Simulation summary

- CoSc7Cl12 (R-3): DFT-r2SCAN main component Vzz of the EFG tensor at Co -2.00 ×10²¹ V/m², asymmetry parameter of the electric field gradient at Co 0.00, magnitude of CQ(Co) 20.3 MHz, highest pure quadrupole resonance frequency of cobalt 4.35 MHz
- Tl2MoI6 (R-3, rhombohedral): r2SCAN+U+rVV10 E_f -0.5 eV atom⁻¹
- Sr4Sm4Ga3AlO16 (C2): DFT-r2SCAN (remark: 4f moments left out) total magnetic moment per atom 0.0 μB per atom
- scandium monoantimonide (P63/mmc, hexagonal): PET-OMat-S (machine-learned potential) volume 26 A^3/atom [observed: ScSb (Fm-3m): volume 24.87 Å³/atom (diffraction)]
- VMoO5F (P21, monoclinic), gap: HSE06, wavelength: 248, period: 100, width: 30, height: 150: r2SCAN with the gap of HSE06, with independent particles Re(ñ) of the film at 248 nm 2.96, imaginary part of the film's refractive index at 248 nm 1.36
- Yb3AuO6 (P-1, triclinic): DFT-r2SCAN average QTAIM charge of Yb 2.15 e, average QTAIM charge of Au 1.13 e, average QTAIM charge of O -1.27 e
- RbPdAlF6 (Pnma, orthorhombic), 300 K: DFT-r2SCAN median vg of heat-carrying phonons along the κ_max direction 1.8 km s⁻¹, median lifetime of the phonons responsible for heat conduction along the easiest heat-flow direction 0.51 ps
- La8GeSe4S3 (R-3m, rhombohedral): r2SCAN+rVV10 main component Vzz of the EFG tensor at S -0.69 ×10²¹ V/m², asymmetry parameter of the electric field gradient at S 0.40, magnitude of CQ(S) 1.17 MHz, highest pure quadrupole resonance frequency of sulfur 0.598 MHz
- BaMgZnSi2 (I-4m2): DFT-r2SCAN density of electronic states at εF 0.14 per eV per atom
- Ti3Cu (Immm, orthorhombic): DFT-HSE06 (remark: doubtful: it relaxed to a cell whose proportions differ from the given one's by over 8%) theoretical band gap 0.0 eV
- BaRh4B4 (P42/n, tetragonal): DFT-r2SCAN interband part of Im ε(ω) at a photon energy of 3 eV 14, interband part of Im ε(ω) at a photon energy of 5 eV 8.1
- YHfAs (P4/nmm, tetragonal): r2SCAN-L N(E) within ~0.2 eV of EF 0.747 states/eV per atom